First-principles data

| formula | space group | case | theory | remark | top zone-centre optical mode [cm-1] | measured |
|---|---|---|---|---|---|---|
| alpha-NiMoO4 | C2/m | - | PBEsol+U | without LO-TO splitting | 976 | highest zone-centre phonon 961.7 cm⁻¹ (single crystal, 295 K, Raman spectroscopy) |
| Ag5 Ba2 La1 S1 Se5 | Cm | +1% biaxial strain in the (010) plane, other dimensions held | PBEsol | without LO-TO splitting | 225 | - |
| Al1 Au1 S2 | I$\bar{4}$2d | - | r²SCAN | without LO-TO splitting | 445 | - |
| Mg1 Sn2 Te3 | P$\bar{3}$m1 | - | PBEsol | without LO-TO splitting | 197 | - |
| F4 O2 Rh1 | P$\bar{1}$ | - | r²SCAN+rVV10 | without LO-TO splitting | 1593 | - |
| Ga1 La6 Sn2 | P$\bar{6}$2m | - | PBEsol | without LO-TO splitting | 215 | - |
| CsCl-type HfPd | - | - | r²SCAN | has imaginary modes; without LO-TO splitting | 123 | - |
| O3 Pt1 Sr1 | Imma | +1% biaxial strain in the (100) plane | HSE06 | without LO-TO splitting | 697 | - |
| Ba3Ge6O9N4 | P3 | - | r²SCAN | without LO-TO splitting | 874 | - |
| Au4 Zr1 | I4/m | - | PBEsol | without LO-TO splitting | 177 | - |
| Mg1 Pb2 S1 Se2 | Cmc2$_{1}$ | - | r²SCAN | without LO-TO splitting | 298 | - |
| S1 Se7 Zn8 | F$\bar{4}$3m | - | r²SCANh | without LO-TO splitting | 281 | - |
| CGe8Si3 | P3m1 | - | HSE06 | without LO-TO splitting | 647 | - |
| Sc3 Se2 Te2 | C2/m | - | PBEsol | without LO-TO splitting | 260 | - |
| Cu4 Mg1 Zr1 | F$\bar{4}$3m | - | PET-OMat-S (machine-learned potential) | without LO-TO splitting | 300 | - |
| TaCrC | P3m1 | -0.75% biaxial strain in the (11-20) plane | PBEsol | without LO-TO splitting | 700 | - |
| F7 Mn1 Rb1 Zr1 | Cmcm | - | PBEsol+U | without LO-TO splitting | 575 | - |
| Ga4 S1 Se1 Te2 | R3m | - | r²SCAN+D3(BJ) | without LO-TO splitting | 304 | - |
| Ga3 Sr1 | R$\bar{3}$m | - | PET-OMat-S (machine-learned potential) | without LO-TO splitting | 168 | - |
| Mo2RhNi | P4/mmm | - | PBEsol | without LO-TO splitting | 218 | - |
| Br4 C4 S3 | P$\bar{1}$ | - | HSE06+D3(BJ) | without LO-TO splitting | 1464 | - |
| B1 In3 P2 Sb2 | Pmm2 | - | optPBE-vdW | without LO-TO splitting | 443 | - |
| V5Pd | Cmmm | -2.25% uniaxial strain along [001] | PBEsol | without LO-TO splitting | 294 | - |
| hexagonal close-packed Pd | - | - | vdW-DF-cx | without LO-TO splitting | 217 | - |